Simulation summary

rVV10 predicts that dry ice (CO2) has a relative energy vs. the P42/mnm polymorph of -7.15 meV/atom.

DFT (r2SCAN) predicts that SrTiTeO6 (P-31c) has a hydrostatic pressure coefficient of the energy gap of 18.7 meV/GPa, a theoretical band gap volume deformation potential of -1.74 eV, a theoretical hydrostatic deformation potential of the lowest direct gap (dE/d ln V) of -1.88 eV and a bulk modulus of elasticity of 92.8 GPa.

r2SCAN+rVV10 predicts that C11H17NO5 (P21, #4) has a C 2p orbital occupancy per atom of 2.7, a VBM-referenced center of mass of the occupied C 2p partial DOS of -4.83 eV, a H 1s orbital occupancy per atom of 0.7, a VBM-referenced center of mass of the occupied H 1s partial DOS of -5.00 eV, an O 2p orbital occupancy per atom of 4.5 and a VBM-referenced center of mass of the occupied O 2p partial DOS of -3.41 eV.

DFT (r2SCAN) predicts that GaSn3Sr2Zn4 (P-4m2, #115) has a magnitude of the Ga quadrupole coupling constant of 35.0 MHz and a highest Ga NQR frequency of 17.5 MHz.

r2SCAN+rVV10 shifted to the HSE06 gap predicts that C24H8 (Cmc21) has a refractive index extrapolated to infinite wavelength of 2.54, an electronic dielectric constant of 6.44, a real part of the complex refractive index at 589 nm of 3.43, an optical anisotropy Δn in the long-wavelength limit of 0.845, a birefringence at 589 nm of 1.562 and a lowest photon energy with direct absorption coefficient α_dir ≥ 1 μm⁻¹ of 1.74 eV.

DFT (r2SCAN) gives MnFe5Ge3 (P-31m) an enthalpy of formation of 0.01 eV atom⁻¹.

hybrid DFT (HSE06) predicts that Li3MoO4 (Pmmn) has a theoretical band-gap energy of 1.36 eV.

DFT (r2SCAN) gives Ca3C3Cl2 (Cmcm) a hydrostatic pressure coefficient of the energy gap of -2.1 meV/GPa, a theoretical band gap volume deformation potential of 0.13 eV, a theoretical hydrostatic deformation potential of the lowest direct gap (dE/d ln V) of -0.15 eV and a bulk modulus of elasticity of 61.6 GPa.

r2SCAN+U predicts that CoMoO6Sr2 (C2/m, #12) has a wavenumber shift per unit pressure of the highest-lying mode of 5.2 cm-1/GPa, a −d ln ω_max/d ln V of 0.96, a smallest Gruneisen parameter of phonon modes at 50 cm-1 and above of 0.32 and a volumetric elastic modulus of 148 GPa.

DFT (r2SCAN) gives Mo4Na6O18U (P-1, #2) an energy above hull (E_hull) of 15 meV/atom, an E_coh per atom of 5.31 eV atom⁻¹, a ρ of 4.00 g/cm^3 and an energy of formation including the spin-orbit interaction of -2.362 eV atom⁻¹.

vdW-DF predicts that ordered Ba0.25Sr0.75O2 (Fmmm, #69) (-3% uniaxial strain along [001]) has an energy relative to the unstrained structure of 9.390 meV/atom and a uniaxial stress σ (positive in tension) of -5.840 GPa.

DFT (r2SCAN) gives Cu2O5S (Pnnm, #58) a nearest-neighbour S–O distance of 1.46 angstrom and a nearest-neighbour Cu–O distance of 1.81 angstrom.

DFT (PBEsol) predicts that a neutral Ga-site vacancy (V_Ga) (site 1 of 5) in AlAs2Ga5Sb4 (Pm, #6) (24-atom cell) has a theoretical highest occupied to lowest unoccupied eigenvalue gap of 0.000 eV.

r2SCAN+rVV10 gives ordered Bi2Se1.5S1.5 (Pmc21, #26) (at 300 K) a lattice thermal conductivity (k_L) of 0.99 W m-1 K-1, an isotope-pure lattice thermal conductivity (LTC) of 0.99 W m-1 K-1, a lattice thermal conductivity including grain-boundary scattering (100 nm grains) of 0.81 W m-1 K-1, a phonon thermal diffusivity of 0.66 mm²/s, a constant-volume volumetric heat capacity ρc_v of 1.50 MJ/(m³ K) and a heat-capacity-weighted anharmonic linewidth (% of frequency) of 4.0.

DFT (r2SCAN) gives Nb3C3Sb (P4mm) a net magnetization of 0.00 μB/atom.

r2SCAN+U shifted to the HSE06 gap gives F12Mg3Rb4V (Im-3m, #229) a refractive index extrapolated to infinite wavelength of 1.48, an electronic dielectric constant of 2.19, a real part of the complex refractive index at 589 nm of 1.49, a ν_d of 100, a lowest photon energy with direct absorption coefficient α_dir ≥ 1 μm⁻¹ of 7.44 eV and a theoretical absorption onset energy minus bandgap of 2.92 eV.

DFT (PBEsol) predicts that As3Ga5PSb (Imm2, #44) has an enthalpy of formation of -0.26 eV atom⁻¹.

DFT (r2SCAN) gives Pd2PtSn4 (C2/m, #12) (remark: metallic, and in good metals electrons carry most of the heat) a Pugh's ductility index (B/G) of 3.10, a compressional wave velocity of 3.73 km/s, a sound velocity v_T (shear mode) of 1.77 km/s, a mean acoustic wave velocity of 1.99 km/s, a characteristic Debye temperature Θ of 214 K and a minimum phonon thermal conductivity of 0.53 W m-1 K-1.

DFT (r2SCAN) predicts that Li2AgSn (Fm-3m) has an elastic tensor component C11 of 51.2 GPa, an elastic tensor component C12 of 43.2 GPa and an elastic tensor component C44 of 45.3 GPa.

r2SCAN+rVV10 with HSE06 band edges predicts that NiB (111) on MnTe (10-12) (remark: this method failed a lab check: a barrier's change between two metals on one substrate) has a barrier height Φ_Bn of 0.881 eV and a barrier height Φ_Bp of 0.184 eV.

When CsH2O2P (Pnma) is measured, the volume is 18.31 Å³/atom (298 K, diffraction). DFT (r2SCAN) predicts that CsH2O2P (Pnma, #62) has a volume of 18.5 Å^3/atom.

r2SCAN+U predicts that Co3MgNiO8 (R-3m, #166) (at 600 K) has a median speed of the phonons responsible for heat conduction along the easiest heat-flow direction of 3.4 km/s and a τ_median of heat carriers along the axis of largest κ of 4.6 ps.

DFT (r2SCAN) predicts that Tl2AgF7 (Cmmm) has an energy above hull (E_hull) of 71 meV/atom, an E_coh per atom of 3.10 eV atom⁻¹, a ρ of 6.83 g/cm^3 and an energy of formation including the spin-orbit interaction of -1.751 eV atom⁻¹.

DFT (r2SCAN) predicts that AgAuTi (P4/nmm, #129) has a total DOS at the Fermi energy calculated with SOC of 0.45 per eV per atom.

DFT (r2SCAN) predicts that AgSnTm (P63mc, #186) has a ħΩ_p of 2.1 eV, a root mean square electron velocity on the Fermi surface of 0.56 ×10⁶ m/s, a density of states at the Fermi level for both spins of 0.12 per eV per atom, a total e–ph coupling constant of 0.09, a transport EPC parameter of 0.10 and a phonon energy at which the cumulative transport electron-phonon coupling reaches half its total of 11 meV.

DFT (r2SCAN) predicts that the Heusler AlCo2Ti(111) surface (Ti-terminated, with Co beneath and, on the other side, Co-terminated, with Al beneath) has an avg. surface energy γ_s of 2.86 J/m2 and a directionally averaged mean tensile surface stress f of 2.1 N/m.

DFT (r2SCAN) gives Zr2Ti2Ru (R-3m) a ρ of 6.821 g/cm^3, a ⟨d_NN⟩ of 2.685 angstrom, a lattice parameter a of 4.674 angstrom, a cell parameter along the c axis of 14.64 angstrom and an average Zr-site bond length (14 nearest neighbors) of 3.087 angstrom.

DFT (r2SCAN) predicts that BaAg2SiSe3S (Cm) has a refractive index n for polarisation along θ = 86° from z, φ = 180° from x of 2.380, a refractive index n for polarisation along θ = 4° from z, φ = 0° from x of 2.596 and a refractive index for polarisation parallel to the b-axis of 2.612.

r2SCAN+U shifted to the HSE06 gap predicts that FeO8P2Ti (P21/m, #11) has a theoretical absorption onset energy minus bandgap of 0.02 eV, a lowest photon energy with direct absorption coefficient α_dir ≥ 10 μm⁻¹ of 4.10 eV, a 589 nm absorption coefficient due to k-conserving transitions of 0.00 per μm and a theoretical maximum power conversion efficiency of a 0.5 μm thick solar cell from direct absorption of 11.6 %.

r2SCAN+U+rVV10 predicts that F4Ni (C2/m, #12) has an average spin moment per Ni atom including induced moments of 2 μB.

DFT (r2SCAN) predicts that Ce2In8Pd (P4/mmm, #123) has a main component V_zz of the EFG tensor at Pd of -1.91 ×10²¹ V/m², an asymmetry parameter of the electric field gradient at Pd of 0.00, a magnitude of the Pd quadrupole coupling constant of 30.6 MHz and a highest Pd NQR frequency of 9.17 MHz.

DFT (r2SCAN) gives melilite-type Ge2OS6Sr2Zn (at 600 K) a phonon frequency below which 50% of the heat is carried for a grain size of 100 nm of 42 cm-1 and a phonon frequency below which 90% of the heat is carried for a grain size of 100 nm of 115 cm-1.